compound	space group	system	experiment	theory	result
Ba₇PdBi₂O₂ (barium palladium bismuth oxide)	No. 139	-	-	r²SCAN+rVV10	magnetic moment per atom 0.07 μ_B/atom
KSnAsS₅	No. 55	300 K	-	r²SCAN+rVV10	median v_g (heat carriers, lowest-κ direction) 1.5 km s⁻¹; median lifetime of heat-carrying phonons along the direction of lowest thermal conductivity 4.4 ps
KSrCO₃F	No. 187	-	optical gap = 6.36 eV (single crystal, UV transmission cut-off wavelength)	GLLB-SC	calculated direct gap E_g,dir 8.850 eV
PbSnP4N8	R3m	Si on P's site	-	r²SCAN+rVV10, against HSE06's band edges	deepest defect energy level (above the VBM or below the CBM, whichever is closer) 0.86 eV; dopant acceptor level above the VBM 0.86 eV
Si₆CGe₅	No. 6	neutral germanium vacancy (V_Ge) (site 5 of 5), 24-atom supercell	-	DFT-HSE06	electronic DOS in a window of about ±0.4 eV centered on the Fermi energy 0.129 states/eV per atom
In(110) (I4/mmm) on an InSe(0001) (P6̄m2) substrate	-	-	-	r²SCAN+rVV10	minimum distance across the interface d_min 3.39 Å; interfacial dipole -0.25 eV
Na₂AlGaSe₄ (sodium aluminum gallium selenide)	No. 121	-	-	DFT-r2SCAN	lowest q = 0 optical phonon frequency ν_opt (minus sign if imaginary) 66.39 cm⁻¹; one-third of the trace of the high-frequency dielectric tensor 5.375; directionally averaged long-wavelength refractive index 2.318; Δn (n_e − n_o) 0.262
molybdenum sulfide selenide	No. 187	-	-	DFT-r2SCAN	shear modulus μ 27 GPa; modulus of elasticity in tension 67 GPa
thiophosphoryl trifluoride	No. 31	at 6 GPa	-	HSE06+BSE	lowest direct exciton binding energy 1.887 eV; lowest bright exciton energy 4.458 eV; RI at 589 nm (incl. excitons) 1.739
BaY₂PtO₅ (barium yttrium platinum oxide)	No. 127	300 K	-	DFT-r2SCAN	single-grain lattice thermal conductivity κ_l (a axis, 100 nm grain) 2.5 W/m-K; b-axis lattice thermal conductivity of a single 100 nm grain 2.5 W/m-K; phonon thermal conductivity in the c direction inside one 100 nm grain 3.2 W/m-K
K₂Te₄O₉	No. 14	-	-	DFT-r2SCAN	O 2p electron count per atom (filled states) 5.0; barycentre of the filled part of the O 2p band referenced to the valence band edge E_v -2.54 eV
silver aluminium telluride	No. 31	biaxially strained by -1.6% in the (100) plane	-	DFT (LDA)	electronic DOS in a window of about ±0.2 eV centered on the Fermi energy 0.055 states/eV per atom; strain energy 3.454 meV atom⁻¹; average in-plane stress (tensile positive) -1.126 GPa